{"compound": "CuAlGeTe₄", "space_group": "I4̄, tetragonal", "method": "HSE06 + spin-orbit coupling", "intrinsic a-axis conductivity normalised by the relaxation time τ at 300 K [×10¹⁸ per Ω m s]": 1.6e-05, "intrinsic a-axis conductivity normalised by the relaxation time τ at 600 K [×10¹⁸ per Ω m s]": 0.010, "intrinsic a-axis conductivity normalised by the relaxation time τ at 900 K [×10¹⁸ per Ω m s]": 0.13, "σ_cc/τ at zero doping and T = 300 K [×10¹⁸ per Ω m s]": 1.4e-05, "σ_cc/τ at zero doping and T = 600 K [×10¹⁸ per Ω m s]": 0.011, "σ_cc/τ at zero doping and T = 900 K [×10¹⁸ per Ω m s]": 0.14}
{"compound": "PtIn", "space_group": "P6₃/mmc, hexagonal", "system": "(202̄1) slab", "method": "r2SCAN", "work function φ [eV]": 4.29}
{"compound": "YOF", "space_group": "P2₁/c, monoclinic", "method": "r2SCAN", "per cent change in a-axis length for a unit-cell volume change of 1 per cent": 0.39, "per cent change in b-axis length for a unit-cell volume change of 1 per cent": 0.33, "Δc/c (%) per 1% ΔV/V": 0.31}
{"compound": "NaNdO₂", "space_group": "I4₁/amd, tetragonal", "system": "at 300 K", "method": "r2SCAN", "100 × F_cubic/F_harmonic at classical thermal displacements": 17, "four-phonon percentage of the total scattering rate of heat-carrying phonons": 21, "percentage of lattice thermal conductivity from wave-like tunnelling": 6}
{"compound": "Y₃MgAl₈", "space_group": "P3m1, trigonal", "method": "r2SCAN", "Mg-site V_zz [×10²¹ V/m²]": -0.34, "magnesium electric field gradient (EFG) asymmetry parameter": 0.00, "magnitude of C_Q(Mg) [MHz]": 1.62, "highest Mg NQR frequency [MHz]": 0.485}
{"compound": "Pb₂SnNb₃O₉", "space_group": "Cmmm, orthorhombic", "system": "+1.12% shear strain between [100] and [001]", "method": "PBEsol", "density of states within about 0.4 eV of the Fermi energy [states/eV per atom]": 0.360, "strain energy per atom [meV atom⁻¹]": 0.077, "τ [GPa]": 0.195}
{"compound": "sodium iodide (100) [Fm3̄m]/RbLaSe₂ (101̄4) [R3̄m] interface", "method": "r2SCAN+rVV10 with HSE06 band edges", "valence band offset E_v(NaI) − E_v(RbLaSe₂) [eV]": -0.676, "conduction band offset E_c(NaI) − E_c(RbLaSe₂) [eV]": 0.922}
{"compound": "Fm-3m Cs2ZrCl6(100) on R-3m MgCN2(11-20)", "method": "r2SCAN+rVV10", "work of separation [J m⁻²]": 0.229, "minimum interfacial distance [Å]": 2.81, "interface dipole potential [eV]": -0.987}
{"compound": "Na₂ZrSnSe₄", "space_group": "P2/m, monoclinic", "method": "r2SCAN+rVV10", "calculated E_gap with SO coupling [eV]": 0.00}
{"compound": "Mn3Ga2O8", "space_group": "C2/m", "system": "at 600 K", "method": "r2SCAN+U", "frequency below which phonons contribute 50% of κ_L [cm^-1]": 76, "frequency below which phonons contribute 90% of κ_L [cm^-1]": 282}
{"compound": "Ca₆SnO₈", "space_group": "Fm3̄m, cubic", "method": "a model fitted to full electron-phonon transport (PBEsol, on bands fitted to HSE06's)", "highest direction-averaged electron power factor (PF), modelled by a fit to full matrix elements [μW/(cm K²)]": 3.4}
{"compound": "TiMoNiRu₅", "space_group": "Pmm2, orthorhombic", "method": "PET-OMat-S (machine-learned potential)", "remark": "without LO-TO splitting", "highest-frequency Γ mode without LO–TO splitting [cm^-1]": 220}
{"compound": "Sr₃Fe₂TiO₉", "space_group": "P3̄m1, trigonal", "method": "r2SCAN+U", "ε_2 at 3 eV excluding the intraband (Drude) term": 6.3, "ε_2 at 5 eV excluding the intraband (Drude) term": 3.6}
{"compound": "Ti₄N", "space_group": "Cmmm, orthorhombic", "method": "r2SCAN", "E_form [eV per atom]": -0.84}
{"compound": "Ru₂PdGa₃", "space_group": "Cmmm, orthorhombic", "method": "r2SCAN", "B_0 [GPa]": 205}
{"compound": "4H-SiC", "space_group": "P63mc", "system": "Mg on Si's site next to interstitial C", "method": "HSE06", "remark": "Mg_Si–C_i(+2) can rearrange into a lower defect; Mg_Si–C_i can rearrange into a lower defect", "total magnetisation (charge state +2) [μB]": 0}
{"compound": "CoFe₃(PO₄)₄", "space_group": "Pm, monoclinic", "method": "r2SCAN+U", "net spin moment [μB/atom]": 0.04}
{"compound": "VRuRh₂", "space_group": "P4/mmm, tetragonal", "system": "Mössbauer hyperfine parameters of 99Ru", "method": "r2SCAN", "Ru IS vs. Ru metal [mm/s]": 0.01, "Ru quadrupole interaction eQV_zz [mm/s]": -0.14, "Ru-site V_zz [×10²¹ V/m²]": -1.85, "ruthenium electric field gradient (EFG) asymmetry parameter": 0.00}
{"compound": "Cu2BeSiS4", "space_group": "I-42m", "system": "Si vacancy", "method": "HSE06", "remark": "further charges may be stable", "E(3-/4-) - E_VBM [eV]": 2.11, "E_CBM - E(3-/4-) [eV]": 0.60}
{"compound": "MgHgS2", "space_group": "P3m1", "method": "r2SCAN", "band center of the strongest IR absorption [cm^-1]": 197, "absolute infrared intensity of the most intense band [km/mol]": 475, "ΣI_IR [km/mol]": 1510, "largest ω_LO among the polar modes [cm^-1]": 378}
{"compound": "Cu2OCl2", "space_group": "Fddd", "method": "r2SCAN+U", "E_form [eV per atom]": -0.78, "measured": "formation enthalpy -384.6 kJ/mol (298 K)"}
{"compound": "P63/mmc PtSb(10-10) on Pnnm InS(100)", "method": "r2SCAN+rVV10", "minimum interfacial distance [Å]": 2.38, "interface dipole potential [eV]": -0.82}
{"compound": "Mg₅ZnSn₆Sb₁₂", "space_group": "P1, triclinic", "system": "(3̄11) slab", "method": "r2SCAN", "surface energy γ [J m⁻²]": 0.50}
{"compound": "Cs₃AgCo₂Br₈", "space_group": "P3̄m1, trigonal", "method": "r2SCAN+U+rVV10", "E_form [eV per atom]": -1.25}
{"compound": "ScAlO₃", "space_group": "P2₁/m, monoclinic", "method": "r2SCAN", "calculated minimum direct band gap [eV]": 5.60}
{"compound": "HfI3", "space_group": "P63/mcm", "method": "r2SCAN+rVV10", "volume per atom [Å3/atom]": 37.1}
{"compound": "ZrTaGa", "space_group": "P4/nmm, tetragonal", "method": "r2SCAN", "plasma frequency ω_p [eV]": 4.54, "RMS Fermi velocity [×10⁵ m/s]": 4.37, "ρ_0λ product [×10⁻¹⁶ Ω m²]": 11.2, "smallest intraband plasma frequency [eV]": 3.14, "plasma frequency along the direction where it is highest [eV]": 5.10, "resistivity–mean free path product along the best axis [×10⁻¹⁶ Ω m²]": 9.08}
{"compound": "AlSiAsSe", "space_group": "P3m1, trigonal", "system": "at 600 K", "method": "r2SCAN+rVV10", "median phonon mean free path for heat conduction [nm]": 52, "median group velocity of heat-carrying phonons [km s⁻¹]": 2.7, "median lifetime of heat-carrying phonons [ps]": 18}
{"compound": "MnPd₄Au", "space_group": "C2/m, monoclinic", "method": "r2SCAN", "stiffness matrix element C46 [GPa]": -21.8}
{"compound": "Mg2Au8Sn", "space_group": "Immm", "method": "r2SCAN", "real part of the dielectric function at 633 nm": -17, "imaginary part of the relative permittivity at 633 nm": 19}
{"compound": "CoIrAsO6", "space_group": "P-31c", "method": "r2SCAN+U", "Co-site V_zz [×10²¹ V/m²]": 9.32, "cobalt electric field gradient (EFG) asymmetry parameter": 0.00, "magnitude of C_Q(Co) [MHz]": 94.7, "highest Co NQR frequency [MHz]": 20.3, "As-site V_zz [×10²¹ V/m²]": 2.73, "arsenic electric field gradient (EFG) asymmetry parameter": 0.00}
{"compound": "CaTi2O5", "space_group": "Pbam", "method": "r2SCAN", "remark": "without LO-TO splitting", "highest-frequency Γ mode without LO–TO splitting [cm^-1]": 848}